DFT results

GGA-PBE gives HgZnS2 (P3m1) a lowest zone-center optical phonon frequency (negative if imaginary) of 38.41 cm-1.
r²SCAN gives monoclinic SiPN$_3$ (#9) a magnetization M of 0.00 Bohr magnetons per atom.
PET-OMat-S+D3(BJ) (machine-learned potential) predicts that zinc-blende CdS (F-43m) (+1.2% uniaxial strain along [111]) has a volume per atom of 25.3 Å³ per atom. As measured, unstrained CdS (F-43m) has a volume of 24.81 Å³/atom (diffraction).
GGA-PBEsol gives Sc2O3 (R-3) a lowest zone-center optical phonon frequency (negative if imaginary) of 191.9 cm-1, a one-third of the trace of the high-frequency dielectric tensor of 4.587, a n$_{avg}$ (long-wavelength limit, mean over directions) of 2.142 and a signed birefringence (n$_ε$ − n$_ω$) of -0.144. Experiment gives Sc2O3 (Ia-3) an electronic permittivity of 4 (from n squared). Experiment gives Sc2O3 (phase not stated) a refractive index of 1.994 (at 589 nm, only one index listed).
r²SCAN predicts that orthorhombic Cs$_2$CrCl$_4$ (#64) (remark: the magnetic order is undecided) has a magnetization M of 0.57 Bohr magnetons per atom.
r²SCAN gives monoclinic Ba$_3$In$_2$N$_4$ (#15) a ρ$_{calc}$ of 6.39 g/cm³, a signed distance to the hull of all other phases (positive above) of 217 meV/atom and a crystal binding energy relative to isolated atoms of 3.79 eV atom⁻¹.
r²SCAN predicts that orthorhombic Cs$_2$Mn$_3$Te$_4$ (#72) has a calculated energy gap of 2.09 eV.
r²SCAN predicts that rhombohedral Ti$_2$Al$_7$C (#166) (species: O2) has an energy released on O$_2$ uptake of 10.94 eV per molecule and a relative mass taken up as O$_2$ in the first step of 12.3 %.